Calculated properties

Compound; Space group; Case; Functional; Calculated band gap [eV]; measured
CrPt5; Pm, No. 6; +1.2% uniaxial strain along [010]; MS-PBEl; 0.00; -
Ta2NbW5; Fmmm, No. 69; -; MS2; 0.00; -
Tl5GeTe4Br2; Amm2, No. 38; -; r2SCAN+rVV10; 0.00; -
C15 ZrCr2; Fd-3m; +3% biaxial strain in the (111) plane; LAK; 0.00; -
MoPd6Zn; P4/mmm; -; PBEsol+SOC; 0.00; -
HgZnSe2; Pna21; (100) surface, 14.3 Å film; BLYP+D3; 0.88; -
ordered Hf0.75Zr0.25O2; P1, No. 1; -; DFT-r2SCAN; 4.65; -
CsRbHOCl; Cm; (010) surface, 12.9 Å film; HSEsol; 3.46; -
BaCF; C2/m; -; r2SCANh; 4.40; -
ordered Sn0.25Si0.75S2; C2, No. 5; on the lattice of SnSi3Se8; PBEsol+D3(BJ); 2.30; -
ordered K0.5Rb1.5CdCl2Br2; Amm2, No. 38; -; DFT-HSE06; 4.06; -
iridarsenite (IrAs2); P21/c; -; DFT-HSE06; 1.31; optical gap 1.0 eV (arsenopyrite type, powder, 298 K, approximate value, diffuse reflectance)
C2N2Te3; Pnma; -; HSE06+D3(BJ); 2.30; -
BaPd2As2; P4/mmm; -; DFT-HSE06; 0.00; band gap 0 eV (a metal, no gap)
Cs48CrAg15Te16; I4mm, No. 107; -; DFT-HSE06; 1.00; -
LuScO2S; P4mm, No. 99; -; DFT-r2SCAN; 3.48; -
Ba3Zr2S7; P42/mnm; on the r2SCAN+rVV10 structure; G0W0@HSE06; 2.01; band gap 1.28 eV (single crystal, 295 K, photoluminescence peak)
CaAg5In2; Immm, No. 71; -; DFT-r2SCAN; 0.00; -
Zr2Pt2GaSb; I-42d, No. 122; -; DFT-HSE06; 1.41; -
CB4Cl6O; R3m; at 1.5 GPa; HSE06+D3; 5.32; -
C24H14N2O2S2; P21/c, No. 14; -; DFT-PBEsol; 0.95; C24H14N2O2S2 (P21/c): optical gap 1.8 eV (film, UV-Vis absorption)
InTa2Se4; Imm2; -; r2SCAN+rVV10; 0.00; -
Sc3CoSn2; Pnma, No. 62; -; DFT-HSE06; 0.00; -
antiperovskite Gd3AlC; -; -1.2% biaxial strain in the (001) plane; DFT-HSE06; 0.00; -
ZrIn2Ga; I4/mmm, No. 139; (100) surface plane, 8.2 Å film; mTASK; 0.00; -
K3GdF6; P21/c; -; PBE0; 8.99; -
Li4Zn3; I4/mmm, No. 139; -; DFT-PBEsol; 0.00; -
CrPt4Ni3; I4/mmm, No. 139; -; DFT-PBEsol; 0.00; -
CaAg2; Imma, No. 74; -; DFT-HSE06; 0.00; -
Ti4OS8Cl6; C2/c; -; DFT-HSE06; 2.68; -
Sr2Cu2O5; Pbam, No. 55; +2.4% uniaxial strain along [100]; DFT-r2SCAN; 0.00; -
ordered YSBr0.5Cl0.5; Pmm2, No. 25; -; DFT-HSE06; 3.88; -